Calculated properties

| Compound | Space group | System | Theory | Remark | Result | measured |
|---|---|---|---|---|---|---|
| osmium dioxide | P42/mnm, No. 136 | - | DFT-PBE | without LO-TO splitting | highest Γ-point phonon frequency 690 cm-1 | highest zone-centre phonon 725 cm⁻¹ (single crystal, 295 K, Raman) |
| HfZrCAs | P4/mmm | - | DFT-r2SCAN | - | ΔHf -0.7 eV/atom | - |
| Pa2Pb3O8 | P4/mmm, No. 123 | - | DFT-r2SCAN | - | ρ 8.53 g/cm3; cohesive energy (E_coh) 6.02 eV/atom | - |
| rucklidgeite (Bi2PbTe4) | R-3m, No. 166 | nanosheet, N = 2 layers | rev-vdW-DF2 | - | cleavage energy Ecl 0.3 J m-2 | - |
| Sc3ErO6 | Cc, No. 9 | - | DFT-PBEsol | - | high-frequency dielectric constant ε∞ 4.50; minimum optical phonon frequency at q = 0 107 cm-1; maximum zone-center phonon frequency with LO-TO splitting 685 cm-1; average polar-mode frequency ⟨ω⟩ 325 cm-1 | - |
| CuSmBaSe3 | Cmcm, No. 63 | - | DFT-PBE | 4f levels left out | calculated bandgap 0.9 eV | - |
| Li7VN4 | P42/nmc | - | DFT-r2SCAN | - | ΔHf -0.9 eV/atom | - |
| K3CuC4 | Ibam | - | DFT-r2SCAN | - | ρ 2.00 g/cm3; formation energy ΔEcp relative to the most competing phases 205 meV atom⁻¹; cohesive energy (E_coh) 4.44 eV/atom | - |
| BPH3F5 | R3 | - | DFT-HSE06 | - | calculated smallest direct band-gap energy Eg,dir 8.79 eV | - |
| ScNaF3 | Cmcm, No. 63 | - | r2SCAN+rVV10 | - | ρ 3.25 g/cm3; cohesive energy (E_coh) 4.98 eV/atom | - |
| Ga3Ti | P4/mmm, No. 123 | lattice parameters set to TiAl3 values | DFT-r2SCAN | - | product of resistivity and electron mean free path in the ab plane 9.744 10⁻¹⁶ Ω m²; ρ0λ along c 10.10 10⁻¹⁶ Ω m² | - |
| W2PSe4Cl3 | R3, No. 146 | - | the Wannier-Mott model (on r2SCAN's masses and permittivity) | by the Wannier-Mott model | calculated exciton binding energy Eb accounted for in the optical band gap 0.13 eV | - |
| CrTlF3 | P3121, No. 152 | - | r2SCAN+U+rVV10 | - | formation energy ΔEcp relative to the most competing phases 42 meV atom⁻¹ | - |
| NaBC | P63/mmc | - | r2SCAN+rVV10 | - | ρ 2.70 g/cm3; formation energy ΔEcp relative to the most competing phases 11 meV atom⁻¹; cohesive energy (E_coh) 5.17 eV/atom | - |
| Tl2TiF6 | P-3m1 | - | DFT-r2SCAN | - | ΔHf -3.0 eV/atom | - |
| GaScB2N4 | P-42m, No. 111 | +1.6% strain along the [110] axis, no transverse cell relaxation | DFT-PBE | - | electron band mass 1.02 m₀ | - |
| indium monotelluride | P-6m2, No. 187 | nanosheet, N = 2 layers | DFT (LDA) | - | cleavage energy Ecl 0.2 J m-2 | - |
| HgLi4GeO4 | C2/m, No. 12 | at 12 gigapascals | DFT-PBEsol | - | longest Hg bond length in the first coordination shell 1.983 angstrom; ΔV/V0 -11.87 % | - |
| zinc blende boron phosphide | F-43m, No. 216 | - | MS2 | - | energy relative to wurtzite -13.23 meV atom⁻¹ | - |
| TlNaRb2F6 | Fm-3m, No. 225 | - | DFT-r2SCAN | - | calculated smallest direct band-gap energy Eg,dir 4.41 eV | - |
| delta-hafnium mononitride | - | - | SevenNet-0 (machine-learned potential) | - | ΔHf -1.8 eV/atom | formation enthalpy -373.6 kJ/mol (298 K, Kubaschewski thermochemical tables) |
| ZnMgO2 | P3m1, No. 156 | - | DFT (LDA) | - | calculated minimum direct band gap 1.837 eV | ZnMgO2 (alloy, P63mc): band gap 4.5 eV (film) |
| CuAu-ordered Ga2AsP | - | - | DFT-PBE | - | calculated bandgap 0.8 eV | GaP0.5As0.5 (alloy, F-43m): band gap 2.05 eV |
| AgKPo | Pnma, No. 62 | - | r2SCAN+rVV10 | - | ΔHf -0.6 eV/atom | - |